Crystal & Space group & System & Method & Remark & Result & experimental value \\
\hline
orthorhombic Ba$_{4}$BiI$_{5}$ & Immm & (100) slab, 10.3 Å film & DFT-HSE06 & - & calculated smallest direct gap 1.448 eV & - \\
orthorhombic BiN$_{2}$F$_{5}$ & Immm & +3% biaxial strain in the (100) plane, other dimensions held & DFT (LDA) & - & calculated smallest direct gap 2.494 eV & - \\
orthorhombic HgGeSe & Pmn2$_{1}$ & (100) slab, 9.7 Å film & HISS & - & calculated smallest direct gap 1.189 eV & - \\
hexagonal ZnS & P6$_{3}$/mmc & - & DFT-HSE06 & - & calculated smallest direct gap 3.034 eV; median energy of the optical transitions 7.354 eV & ZnS (β, F-43m): band gap = 3.6 eV (0 K) \\
trigonal Mg$_{2}$PbCl$_{6}$ & P$\bar{3}$1m & +3% biaxial strain in the (0001) plane & TASK & - & calculated smallest direct gap 5.855 eV & - \\
m-LaNbO$_{4}$ & - & +0.8% uniaxial strain along [001] & DFT-HSE06 & - & calculated smallest direct gap 5.475 eV & LaNbO4 (C2/c): optical gap = 4.35 eV (from a fit that allows for excitons, at an unstated temperature, by diffuse reflectance, on a powder) \\
Cd2HgS3 & Cc & - & MN15-L & - & calculated smallest direct gap 1.164 eV & - \\
Lu2Al3P3S3 & Pmm2 & - & DFT-HSE06 & - & calculated smallest direct gap 2.617 eV & - \\
cubic Cs$_{2}$AgRhCl$_{6}$ & Fm$\bar{3}$m & - & DFT (LDA) & - & calculated smallest direct gap 0.335 eV & - \\
tetragonal ordered SrSe$_{0.8}$Te$_{0.2}$ & I4/m & (100) slab, 14.9 Å film & DFT-r2SCAN & - & calculated smallest direct gap 2.573 eV & - \\
NbPO5 & P4/nmm & +0.8% biaxial strain in the (100) plane & DD-RSH-CAM & - & calculated smallest direct gap 7.067 eV & - \\
WMoS3Se & Pmn21 & sheet, 2 layers & DFT (LDA) & - & calculated smallest direct gap 1.461 eV & - \\
orthorhombic ordered GeSe$_{0.5}$Te$_{0.5}$ & Pmn2$_{1}$ & +1.2% biaxial strain in the (010) plane & GW (G0W0@HSE06) & - & calculated smallest direct gap 1.130 eV & - \\
rhombohedral MgInGaO$_{4}$ & R3m & -1% biaxial strain in the (0001) plane & DFT-HSE06 & - & calculated smallest direct gap 3.961 eV & - \\
HfZrTiSiSe8 & I-4 & - & DFT-HSE06 & doubtful & calculated smallest direct gap 0.747 eV & - \\
monoclinic MgVSbO$_{6}$ & Cm & - & LDA+U & - & calculated smallest direct gap 2.103 eV & - \\